1. Tl3InCl4 [R-3m]: r²SCAN high-frequency dielectric constant 5.47
2. ordered Hf₀.₅Ti₀.₅O₂ (100) surface [C2], 4.9 Å thick: HSEsol computed electronic band gap 5.52 eV [measured: Hf0.5Ti0.5O2 (orthorhombic, Pbcn): optical gap 3.42 eV (film, as deposited, indirect allowed transition, XPS Hf:Ti 0.48:0.52, optical absorption)]
3. WS₂, two-dimensional structure, two monolayers stacked with a 180° twist, sulfur above tungsten: rev-vdW-DF2 electron affinity 4.14 eV
4. SrCr₂O₇ [P4₂/nmc]: HSE computed electronic band gap 3.92 eV
5. α-SnO [P4/nmm]: vdW-DF3-opt2 V/N 17.8 A^3/atom [measured: volume 17.48 Å³/atom (diffraction)]
6. Mg₂VB₆ [R-3m]: GGA-PBE mass density 3.38 g/cm^3, energy above the convex hull of competing phases 78 meV atom⁻¹, crystal binding energy relative to isolated atoms 5.35 eV per atom, density of states at the Fermi level 0.33 per eV per atom
7. GdNbO₄ [C2/c]: r²SCAN V/N 12.7 A^3/atom
8. AgGaP2S6 [P-31c]: r²SCAN+rVV10 formation energy from the elements -0.40 eV per atom